[r²SCAN+rVV10 with HSE06 band edges] LiO(11-20) grown on t-ZrO2(100), fit 2: VBO (film relative to the substrate) = 0.128 eV, CBO (film relative to the substrate) = -1.20 eV
[r²SCAN+rVV10] (001)-oriented C7H14Ag2N4S2 surface in P-1, top layer N, then AgC, from the bulk band edges: surface ionization potential = 6.4 eV
[r2SCAN meta-GGA] Ca2GaRuO6 in P21/c, at a temperature of 600 K: percentage ratio of third-order to harmonic forces under classical thermal sampling = 22, % of heat-carrying phonon scattering from 4ph processes = 11, Wigner coherence term as a percentage of total κL = 25
[PET-MAD-S 1.6 (machine-learned potential)] Ge2Sn4SiC in Amm2, -0.8% [100] uniaxial strain: lowest optical phonon frequency at Γ (imaginary shown as negative) = 44.50 cm-1
[HSE06 hybrid DFT] InGaF6 in R-3: computed band-gap energy = 7.0 eV
[r2SCAN meta-GGA] CaPdF4 in P21/c: magnetization M = 0.0 μB per atom
[r²SCAN+U] FeAlTeO6 in P-31c: E_f = -1.9 eV/atom
[r2SCAN meta-GGA] Au2TaF3 in Cm (remark: the magnetic order is undecided): magnetization M = 0.0 μB per atom
[HSE06 hybrid DFT] sinoite (disilicon dinitride oxide), V_N–V_Si center (remark: v_N–v_Si(-2) can rearrange into a lower defect; v_N–v_Si(-3) can rearrange into a lower defect; v_N–v_Si(-3) may not be converged; v_N–v_Si can rearrange into a lower defect): ε(3-/2-) − Ev = 3.57 eV, Ec − ε(3-/2-) = 3.04 eV
[GGA-PBEsol] Pb5HgS6 in C2/m, -1.6% biaxial strain in the (001) plane: cell volume per atom = 24 Å3/atom
[PET-OMAD-S (machine-learned potential)] MgZnAl in Imma: lowest optical phonon frequency at Γ (imaginary shown as negative) = 72.15 cm-1
[r2SCAN meta-GGA] Ti3Si5C8 in P3m1: CBM effective mass = 1.31 m0
[r2SCAN meta-GGA] NaCaVO4 in Cmcm: number of electrons in occupied 3d states per V atom = 3.0, occupied V 3d band center relative to the valence band maximum = -2.83 eV, number of electrons in occupied 2p states per O atom = 5.0, occupied O 2p band center relative to the valence band maximum = -1.72 eV
[r2SCAN meta-GGA] HfTiAsP in P-6m2: Hf 5d contribution to N(EF) in states per eV per Hf atom = 0.38, Ti 3d contribution to N(EF) in states per eV per Ti atom = 0.75, As 4s contribution to N(EF) in states per eV per As atom = 0.004, As 4p contribution to N(EF) in states per eV per As atom = 0.038, P 3p contribution to N(EF) in states per eV per P atom = 0.028
[r2SCAN meta-GGA] Nb3C2N in P-3m1, (01-12) surface: surface energy per unit area = 1.4 J/m²
[WC] cubic double perovskite Sr2MnWO6 in Fm-3m: maximum atom-resolved spin moment = 4.333 μB; vs measured: Sr2MnWO6 (P21/c): ordered moment = 4.54 μB (for Mn, 2.4 K, neutron powder diffraction)